Benchmark for cotunnite-type SrH2 (Pnma)

Formation energy: expt.: -42.2 kcal/mol, or -0.61 eV/atom (formation enthalpy, orthorhombic); -176.6 kJ/mol, or -0.6101 eV/atom (formation enthalpy) | calculated: BEEF-vdW -0.575 eV/atom; LDA -0.708 eV/atom; PBE0 -0.617 eV/atom; r2SCAN -0.661 eV/atom; PET-MAD (a learned potential that was trained on r2SCAN), at its own relaxed structure and not DFT's -0.674 eV/atom; PBE -0.542 eV/atom; HSE06 -0.598 eV/atom; PBEsol -0.594 eV/atom; HSE06+D3 -0.688 eV/atom; revTPSS -0.658 eV/atom; revPBE+D3 -0.611 eV/atom; r2SCAN+rVV10 -0.687 eV/atom; revPBE -0.468 eV/atom; RPBE -0.463 eV/atom
Cohesive energy: expt.: 2.69 eV per atom | calculated: PBE 2.59 eV/atom; diffusion Monte Carlo on cohesion (with LDA's fixed nodes) 2.77 eV/atom; r2SCAN+rVV10 2.89 eV/atom; RPA, on the r2SCAN structure 2.71 eV/atom; AFQMC, on the r2SCAN structure 2.75 eV/atom; the RPA on formation and cohesion (on r2SCAN's orbitals) 2.71 eV/atom; AFQMC on cohesion (with the RPA's size correction) 2.75 eV/atom; diffusion Monte Carlo, on the r2SCAN structure 2.8 eV/atom; r2SCAN 2.82 eV/atom
Heat capacity at 300 K: expt.: 9.61 cal/(mol K) (heat capacity, 298.15 K) | calculated: PET-OMAD-S (machine-learned potential) 42.93 J/(K mol SrH2); PBEsol 42.39 J/(K mol SrH2); r2SCAN 42.12 J/(K mol SrH2)
Volume: expt.: 14.93 Å³/atom (293 K, diffraction) | calculated: PBEsol 14.26 Å³/atom; optB88-vdW 14.66 Å³/atom; MACE-MPA-0 (machine-learned potential) 15.18 Å³/atom; SevenNet-0 (machine-learned potential) 14.94 Å³/atom; PBE 14.93 Å³/atom; r2SCAN0 14.79 Å³/atom; PET-OMat (a learned potential that was trained on PBE), at its own relaxed structure and not DFT's 14.95 Å³/atom; PBE0 14.81 Å³/atom; BEEF-vdW 15.37 Å³/atom; WC 14.27 Å³/atom; vdW-DF-C09 14.44 Å³/atom; r2SCAN 14.84 Å³/atom; HSE06+D3 14.01 Å³/atom; HSE06 14.82 Å³/atom
Entropy at 300 K: expt.: 54 J/(mol K) (standard entropy, 298 K); 11.9 cal/(mol K) (standard entropy, 298.15 K); 52 J/(mol K) (standard entropy, orthorhombic); 50 J/(mol K) (standard entropy) | calculated: PBEsol 47.4 J/(K mol SrH2); r2SCAN 47.28 J/(K mol SrH2); PET-OMAD-S (machine-learned potential) 47.91 J/(K mol SrH2)
Density: expt.: 3.26 g/cm³ (orthorhombic); 3.27 g/cm³ (distorted PbCl2 type) | calculated: optB86b-vdW 3.4 g/cm³; PBEsol 3.471 g/cm³; PBE 3.32 g/cm³; HSEsol 3.46 g/cm³; HSE06 3.35 g/cm³; r2SCAN 3.34 g/cm³; r2SCAN+rVV10 3.39 g/cm³